Computed values

| formula | symmetry | theory | result | measured |
|---|---|---|---|---|
| Lu<sub>2</sub>Mg<sub>2</sub>BeHfTi<sub>2</sub>O<sub>12</sub> | I4<sub>1</sub>/acd, no. 142 | r²SCAN | shear modulus μ 77 GPa; Young's modulus (Y) 201 GPa | - |
| TmCoC<sub>2</sub> | Amm2, no. 38 | r²SCAN | shear modulus μ 108 GPa; Young's modulus (Y) 272 GPa; negative ratio of transverse to axial strain 0.26; mass density 9.16 g/cm³; K 178 GPa; Ranganathan–Ostoja-Starzewski anisotropy index 0.49 | - |
| cadmium sulfide | R3m, no. 160 | r2SCAN+rVV10 | shear modulus μ 15.9 GPa; Young's modulus (Y) 44.0 GPa; negative ratio of transverse to axial strain 0.38; mass density 4.79 g/cm³; K 63.0 GPa; Ranganathan–Ostoja-Starzewski anisotropy index 0.24 | CdS (P63mc): shear modulus = 15 GPa, Young's modulus = 45 GPa, Poisson's ratio = 0.364 (isotropic average of measured elastic constants), density = 4.8 g/cm³ (Ag-activated scintillator), bulk modulus = 61.5 GPa |
| Na<sub>4</sub>CaSi<sub>2</sub>Se<sub>6</sub> | C2, no. 5 | r²SCAN | shear modulus μ 18.5 GPa; Young's modulus (Y) 45.4 GPa; negative ratio of transverse to axial strain 0.23; mass density 3.41 g/cm³; K 27.6 GPa; Ranganathan–Ostoja-Starzewski anisotropy index 0.17 | - |
| TiP2O6S | Fdd2 | r2SCAN+rVV10 | shear modulus μ 51 GPa; Young's modulus (Y) 124 GPa | - |
| orthorhombic BiSbSe<sub>3</sub> | - | r2SCAN+rVV10 | shear modulus μ 15 GPa; Young's modulus (Y) 40 GPa | - |
| RbV<sub>4</sub>O<sub>8</sub> | C2/m, no. 12 | r2SCAN+U | shear modulus μ 64 GPa; Young's modulus (Y) 168 GPa | - |
| Fe4Ni3 | P-1 | r²SCAN | shear modulus μ 62 GPa | - |
| δ-titanium nitride | - | r²SCAN | shear modulus μ 202 GPa; Young's modulus (Y) 495 GPa | shear modulus = 173 GPa (Brillouin scattering), Young's modulus = 350 GPa |
| LaSe<sub>2</sub>F | Pm, no. 6 | r2SCAN+rVV10 | shear modulus μ 13.0 GPa; Young's modulus (Y) 35.3 GPa; negative ratio of transverse to axial strain 0.36; mass density 5.23 g/cm³; K 37.1 GPa; Ranganathan–Ostoja-Starzewski anisotropy index 1.9 | - |
| C<sub>18</sub>H<sub>14</sub>MnN<sub>8</sub>O<sub>4</sub> | P-1, no. 2 | r2SCAN+rVV10 | shear modulus μ 5.9 GPa; Young's modulus (Y) 15.6 GPa; negative ratio of transverse to axial strain 0.33; mass density 1.48 g/cm³; K 10.5 GPa; Ranganathan–Ostoja-Starzewski anisotropy index 7.1 | - |
| Cu2InAlSe4 | I-4 | r²SCAN | shear modulus μ 26.8 GPa; Young's modulus (Y) 70.8 GPa; negative ratio of transverse to axial strain 0.32; mass density 5.27 g/cm³; K 66.2 GPa; Ranganathan–Ostoja-Starzewski anisotropy index 0.82 | - |